formula & space group & case & functional & result & experiment \\
\hline
CaCuScSe3 & P21/m & - & HSE06 with spin–orbit coupling & undoped Seebeck coefficient (best conducting, 600 K) 40 μV/K; undoped Seebeck coefficient (best conducting, 900 K) 6 μV/K; undoped Seebeck coefficient (second, 600 K) -949 μV/K; undoped Seebeck coefficient (second, 900 K) -691 μV/K; undoped Seebeck coefficient (third, 600 K) 836 μV/K; undoped Seebeck coefficient (third, 900 K) 694 μV/K & - \\
BiIn3S6 & No. 11 & free holes & r²SCAN with spin–orbit coupling & Seebeck coefficient at 600 K (doping 1e+18 per cm³) 674 μV/K; Seebeck coefficient at 600 K (doping 1e+19 per cm³) 476 μV/K; Seebeck coefficient at 600 K (doping 1e+20 per cm³) 279 μV/K & - \\
titanium diantimonide (110) (I4/mcm) with a Ti5Si4(001) (P41212) overlayer & - & - & r²SCAN+rVV10 & work of separation 2.72 J/m²; shortest distance across 2.50 Å; contact potential -1.17 eV & - \\
Mo4Al3 & Fmmm & - & DFT (r2SCAN) & volume 15.2 Å³ per atom & - \\
Sr2Cu3Si2 & No. 12 & - & DFT (r2SCAN) & mean Bader charge (Sr) 1.25 e; mean Bader charge (Cu) -0.44 e; mean Bader charge (Si) -0.60 e & - \\
C34H28Cl4Cu2N2O8 & No. 2 & - & r²SCAN+rVV10 & elastic constant (C24) -3.2 GPa; elastic constant (C25) -0.1 GPa; elastic constant (C26) -0.3 GPa; elastic constant (C34) 3.4 GPa; elastic constant (C35) 0.7 GPa; elastic constant (C36) 0.3 GPa & - \\
BaCu2GaSe4 & No. 121 & - & DFT (r2SCAN) & mean Bader charge (Ba) 1.45 e; mean Bader charge (Cu) 0.49 e; mean Bader charge (Ga) 1.07 e; mean Bader charge (Se) -0.88 e & - \\
TlPHS3 & No. 12 & - & DFT (r2SCAN) & energy above hull 9 meV/atom; cohesive energy 3.13 eV/atom; density 4.11 g/cm³; formation energy with spin-orbit coupling -0.325 eV/atom & - \\
InZr2Te4 & No. 10 & - & r²SCAN+rVV10 & formation energy -0.86 eV per atom & - \\
RbK2Gd(AsO4)2 & No. 164 & - & DFT (r2SCAN) & magnetisation 0.35 T & - \\
BiO(NO3) & No. 39 & - & hybrid DFT (HSE06) & calculated band gap 4.30 eV & - \\
AlB2-type CrB2 & No. 191 & - & MACE-MPA-0 (a learned potential that was trained on PBE), at its own relaxed structure and not DFT's & volume 7.5 Å³ per atom & volume 7.82 Å³/atom (diffraction) \\